First-principles data

With r2SCAN+rVV10, we obtain for Cu2Al2Te3Se (space group C2) (at 300 K) a lattice thermal conductivity along the a axis within a single 100 nm grain of 3.5 W/(m·K), a lattice thermal conductivity κ$_{L}$ of an individual 100 nm crystallite along the b axis of 3.6 W/(m·K) and a single-grain lattice thermal conductivity κ$_{l}$ (c axis, 100 nm grain) of 3.7 W/(m·K). With DFT-PBEsol, we obtain for YLuGe2 (space group Pmma) (1 + 1 superlattice) a near-Fermi-level density of states (DOS, window half-width ≈ 0.4 eV) of 0.476 states/eV per atom, a Hill shear modulus of 59.87 GPa, an E$_{Hill}$ of 146.9 GPa, an isotropic Poisson ratio (VRH) of 0.227, a v$_{L}$ (polycrystal) of 4.603 km s⁻¹ and a polycrystalline transverse sound velocity of 2.736 km s⁻¹. Calculations on SrPdGe$_{3}$ (space group I4mm) with DFT-r2SCAN yield an average QTAIM atomic volume of Sr of 18.7 Å3, an average QTAIM atomic volume of Pd of 21.9 Å3 and an average QTAIM atomic volume of Ge of 20.9 Å3. Calculations on CoB (space group P6$_{3}$/mmc) with DFT-r2SCAN yield a lowest zone-center optical phonon frequency (negative if imaginary) of 276.6 cm-1. With DFT-r2SCAN, we obtain for Mg$_{6}$Rh$_{5}$Pd (space group Cmmm) an unscreened plasma frequency of 6.00 eV, a root-mean-square Fermi velocity of 6.88 ×10⁵ m/s, a resistivity–mean free path product (ρλ) of 9.76 ×10⁻¹⁶ Ω m², a min. plasma freq. of 5.85 eV, a largest principal value of ω$_{p}$ of 6.22 eV and a best-axis ρλ of 9.17 ×10⁻¹⁶ Ω m². With r2SCAN+U, we obtain for MnPtSbO$_{6}$ (space group C2/c) (T = 600 K) a phonon thermal conductivity of 5.9 W/(m·K), a phonon thermal conductivity of the isotopically pure crystal of 5.9 W/(m·K), a lattice thermal conductivity κ$_{L}$ for 100 nm grains of 4.6 W/(m·K), a thermal diffusivity due to phonons of 1.7 mm²/s, a C$_{V}$/V of 3.43 MJ/(m³ K) and a heat-capacity-weighted anharmonic linewidth (% of frequency) of 2.0. With DFT-r2SCAN, we obtain for LaTiN$_{2}$ (space group P4/nmm) a magnitude of C$_{Q}$(Ti) of 11.1 MHz and a Ti NQR frequency ν$_{NQR}$ (highest line) of 2.38 MHz. Calculations on NbIrAl$_{2}$ (space group P4/mmm) with DFT-r2SCAN yield a niobium electric field gradient (V$_{zz}$) of 6.72 ×10²¹ V/m², a (V$_{xx}$ − V$_{yy}$)/V$_{zz}$ at the Nb site of 0.00, a magnitude of C$_{Q}$(Nb) of 52.0 MHz, a Nb NQR frequency ν$_{NQR}$ (highest line) of 8.66 MHz, an aluminum electric field gradient (V$_{zz}$) of -1.18 ×10²¹ V/m² and a (V$_{xx}$ − V$_{yy}$)/V$_{zz}$ at the Al site of 0.00. With DFT-r2SCAN, we obtain for RbYSe2 (space group R-3m) a ΔH$_{f}$ of -2.05 eV/atom. With DFT-r2SCAN, we obtain for Zr$_{2}$Co$_{15}$Ni$_{2}$ (space group R$\bar{3}$m) a ⟨q$_{Bader}$⟩(Zr) of 1.71 e, a ⟨q$_{Bader}$⟩(Co) of -0.20 e and a ⟨q$_{Bader}$⟩(Ni) of -0.23 e. With DFT-r2SCAN, we obtain for BaPd$_{2}$P$_{4}$ (space group I4/mmm) an electrical resistivity along the a axis at 300 K of 40 μΩ cm and a resistivity ρ$_{c}$ at T = 300 K of 82 μΩ cm. With DFT-r2SCAN, we obtain for Hg8SeTe7 (space group R3m) (on the lattice of Cd8SeTe7) a mean nearest-neighbor separation of 2.805 Å and a ⟨d⟩ from the Hg site to its 4 NNs of 2.818 Å. Calculations on GdCBr (space group C2/m) with r2SCAN+rVV10 yield a gadolinium electric field gradient (V$_{zz}$) of -12.9 ×10²¹ V/m², a (V$_{xx}$ − V$_{yy}$)/V$_{zz}$ at the Gd site of 0.16, a magnitude of C$_{Q}$(Gd) of 396 MHz, a Gd NQR frequency ν$_{NQR}$ (highest line) of 199 MHz, a carbon electric field gradient (V$_{zz}$) of -4.79 ×10²¹ V/m² and a (V$_{xx}$ − V$_{yy}$)/V$_{zz}$ at the C site of 0.10. Calculations on Rb$_{3}$Ru$_{2}$Cl$_{9}$ (space group P6$_{3}$/mmc) (T = 300 K) with r2SCAN+rVV10 yield a lattice thermal conductivity along the a axis within a single 100 nm grain of 0.55 W/(m·K), a lattice thermal conductivity κ$_{L}$ of an individual 100 nm crystallite along the b axis of 0.55 W/(m·K) and a single-grain lattice thermal conductivity κ$_{l}$ (c axis, 100 nm grain) of 0.60 W/(m·K). With r2SCAN+rVV10, we obtain for a TaIr$_{3}$(111) (Pm$\bar{3}$m)/TiSi$_{2}$(001) (Fddd) junction a work of interfacial separation of 5.12 J/m², a shortest nearest-neighbour distance across the interface of 2.44 Å and a contact potential difference Φ(TaIr$_{3}$) − Φ(TiSi$_{2}$) of 1.80 eV. Calculations on Sc2O2S (space group P63/mmc) (at 300 K) with DFT-r2SCAN yield a phonon frequency below which 50% of the heat is carried for a grain size of 100 nm of 165 cm-1 and a phonon frequency below which 90% of the heat is carried for a grain size of 100 nm of 304 cm-1. Calculations on Pt5Sb2 (space group Cmcm) with DFT-r2SCAN yield a D(E$_{F}$) of 0.54 per eV per atom. Calculations on amorphous Si$_{2}$C$_{3}$ (mass density 2.815 g cm⁻³) with r2SCAN+rVV10 (remark: a learned potential made the glass) yield a harmonic vibrational heat capacity per unit mass at 500 K of 1.05 J/g·K and a harmonic vibrational heat capacity per unit mass at 600 K of 1.13 J/g·K. Calculations on Gd$_{7}$RuI$_{12}$ (space group R$\bar{3}$) with r2SCAN+rVV10 shifted to the HSE06 gap yield a static index of refraction (electronic only) of 3.03, an ion-clamped dielectric constant of 9.17, a 589 nm refractive index of 2.39, a long-wavelength Δn of 0.840, a birefringence Δn at 589 nm of 0.322 and a threshold energy for direct absorption of 1 per micrometer of 0.55 eV. Calculations on the $\mathrm{W_{Zr}}$ defect (4-fold site) in Zr$_{5}$Si$_{2}$As (space group Fmmm) (sublattice concentration 1/20) with OFR2 yield a near-Fermi-level density of states (DOS, window half-width ≈ 0.4 eV) of 0.759 states/eV per atom. With the Boltzmann equation for a metal (on r2SCAN's electron-phonon coupling, with PBEsol's spin-orbit correction), we obtain for RaBa$_{4}$Nb$_{2}$O$_{9}$ (space group I4mm) (spin-orbit: if heavy) an intrinsic (phonon-limited) resistivity ρ$_{e}$-ph at T = 300 K (r²SCAN plus SOC correction, if any) of 31.18 μΩ cm, a smallest principal value of the phonon-limited resistivity tensor at 300 K of 20.81 μΩ cm, an electrical resistivity anisotropy ratio (max/min) of 494.75, a r2SCAN electron mean free path at 300 K, including any spin-orbit correction of 11.4 nm, a τ$_{Drude}$ (300 K, r2SCAN, SOC-corrected where applicable) of 21.2 fs and a r2SCAN square-wire resistivity ρ (w = 8 nm, T = 300 K, any SOC correction included) of 33.0 μΩ cm. Calculations on Y$_{2}$RuPt (space group P4/mmm) with DFT-r2SCAN yield a 4d-projected local density of states at the Fermi level per eV per yttrium atom of 0.25, a 4d-projected local density of states at the Fermi level per eV per ruthenium atom of 0.41 and a 5d-projected local density of states at the Fermi level per eV per platinum atom of 0.18. With r2SCAN+U, we obtain for Cu$_{2}$FeF$_{6}$ (space group P2$_{1}$/c) (T = 300 K) a phonon frequency below which 50% of the heat is carried for a grain size of 100 nm of 65 cm-1 and a phonon frequency below which 90% of the heat is carried for a grain size of 100 nm of 176 cm-1. With DFT-r2SCAN, we obtain for LaAu$_{3}$Sn (space group Cmcm) an absorption cross section per unit volume of a small sphere in water from 400 to 700 nm of 22 μm²/μm³ and an absorption cross section per unit volume of a small sphere in water from 700 to 1350 nm of 4.6 μm²/μm³. With PET-OMat-S+D3(BJ) (machine-learned potential), we obtain for AgAlTe2 (space group R-3m) a mean atomic volume of 29.1 Å3/atom. In experiments on AgAlTe2 (I-42d), the volume is 29.31 Å³/atom (diffraction). Calculations on Zr$_{4}$Nb$_{3}$ (space group P2$_{1}$/m) with DFT-r2SCAN yield an unscreened plasma frequency of 3.16 eV, a root-mean-square Fermi velocity of 2.42 ×10⁵ m/s, a resistivity–mean free path product (ρλ) of 13.3 ×10⁻¹⁶ Ω m², a min. plasma freq. of 2.93 eV, a largest principal value of ω$_{p}$ of 3.30 eV and a best-axis ρλ of 12.3 ×10⁻¹⁶ Ω m². Calculations on CaAg2NiF6 (space group Pmmn) with r2SCAN+U yield a m$_{h}$* along a of 8.8 m0 and a hole effective mass along the b axis of 20 m0. With DFT-r2SCAN, we obtain for Sr2Zn7In (space group P-4m2) an elastic shear modulus of 26.2 GPa, an elastic modulus of 67.7 GPa, a Poisson ratio (ν) of 0.29, a ρ$_{calc}$ of 5.94 g/cm^3, a bulk modulus of 54.6 GPa and a universal elastic anisotropy (A$_{U}$) of 0.68. Calculations on CrRh$_{6}$Sn (space group P4/mmm) with rVV10 yield a ΔH$_{f}$ of -0.18 eV/atom. With r2SCAN+rVV10, we obtain for YGaCl$_{4}$ (space group C2/c) a ΔH$_{f}$ of -2.04 eV/atom. With DFT-r2SCAN, we obtain for Zr$_{3}$FeB$_{7}$ (space group Cmcm) an unscreened plasma frequency of 2.28 eV, a root-mean-square Fermi velocity of 2.63 ×10⁵ m/s, a resistivity–mean free path product (ρλ) of 27.6 ×10⁻¹⁶ Ω m², a min. plasma freq. of 2.10 eV, a largest principal value of ω$_{p}$ of 2.60 eV and a best-axis ρλ of 22.5 ×10⁻¹⁶ Ω m². Calculations on a V$_{6}$Si$_{5}$(010) slab (space group Ibam) (top layer Si, then VSi) with DFT-r2SCAN yield a WF of 4.79 eV.